{"formula": "CICl2F3", "sg": "Cmce", "xc": "HSE", "computed smallest valence-to-conduction band separation at the same k-point [eV]": 3.31, "computed E_g (with SOC) [eV]": 3.30, "computed smallest direct gap including spin–orbit coupling (SOC) [eV]": 3.30}
{"formula": "Na2TlRhO4", "sg": "P2/m", "xc": "r²SCAN", "distance to the convex hull [meV/atom]": 27, "atomization energy per atom [eV per atom]": 3.88, "theoretical density [g/cc]": 7.15, "E_form (SOC) [eV per atom]": -1.245}
{"formula": "C10H8O4", "sg": "P-1", "xc": "r²SCAN+rVV10", "average volume per atom [A^3/atom]": 8.7, "measured": "volume = 9.21 Å³/atom (298 K, diffraction)"}
{"formula": "In3AlAs2Sb2", "sg": "P-4m2", "case": "+3.6% uniaxial strain along [100]", "xc": "MACE-MPA-0+D3(BJ) (machine-learned potential)", "average volume per atom [A^3/atom]": 30.1}
{"formula": "SnNbS2", "sg": "P63/mmc", "xc": "r²SCAN", "computed E_g (with SOC) [eV]": 0.00}
{"formula": "In substituting for Si at the PtSi(001)/Si(001) interface", "case": "areal density 0.84 × 10¹⁴ cm⁻²", "xc": "r²SCAN", "remark": "the Fermi level reaches a band edge; an idealized interface; this method failed its lab check", "Φ_Bn [eV]": 0.71, "Schottky barrier height for holes [eV]": 0.07}
{"formula": "Ho2CdTe4", "sg": "Fd-3m", "xc": "r²SCAN", "shear modulus G [GPa]": 15, "Young's modulus E [GPa]": 41}
{"formula": "RbNCl", "sg": "P21/c", "xc": "r²SCAN+rVV10", "distance to the convex hull [meV/atom]": 57, "atomization energy per atom [eV per atom]": 3.79, "theoretical density [g/cc]": 2.17}
{"formula": "chalcopyrite BeSiP2", "xc": "PBEsol, with the gap widened to HSE06's", "optical dielectric constant ε_∞ with the gap opened to match HSE06": 8.4, "static dielectric constant with the band gap corrected to the HSE06 value": 9.6}
{"formula": "Nd3Si6N11", "sg": "P4bm", "xc": "HSE", "remark": "4f levels left out", "computed band-gap energy [eV]": 4.15}
{"formula": "C7H11N3O5", "sg": "P21", "xc": "r²SCAN+rVV10", "mean C Bader volume [Å3]": 5.9, "mean H Bader volume [Å3]": 4.8, "mean O Bader volume [Å3]": 16.4, "mean N Bader volume [Å3]": 13.0}
{"formula": "NiAg8In5", "sg": "Amm2", "xc": "MACE-MPA-0 (machine-learned potential)", "lowest q = 0 optical phonon frequency ν_opt (minus sign if imaginary) [cm⁻¹]": 17.99}
{"formula": "Fe2Au6Li", "sg": "C2/m", "xc": "MACE-MPA-0 (machine-learned potential)", "average volume per atom [A^3/atom]": 16.3}
{"formula": "RbLaTiO4", "sg": "P4/nmm", "xc": "r²SCAN with spin–orbit coupling", "hole-band spin splitting [meV]": 0.00, "spin-splitting coefficient α_VB [eV Å]": 0.00, "magnitude of the conduction-band spin splitting [meV]": 0.00, "spin-splitting parameter α of the conduction band [eV Å]": 0.00}
{"formula": "Tb2SnS5", "sg": "Pbam", "xc": "r²SCAN", "n(Tb 5d) per atom summed over filled states": 1.8, "n(Sn 5s) per atom summed over filled states": 1.2, "occupied Sn 5s band centre relative to the VBM [eV]": -8.21, "n(Sn 5p) per atom summed over filled states": 1.9, "n(S 3p) per atom summed over filled states": 4.7, "occupied S 3p band centre relative to the VBM [eV]": -2.63}
{"formula": "LaAg8Al4", "sg": "I4/mmm", "xc": "r²SCAN", "real dielectric function ε_1(633 nm)": -9.9, "Im(ε) at 633 nm": 17}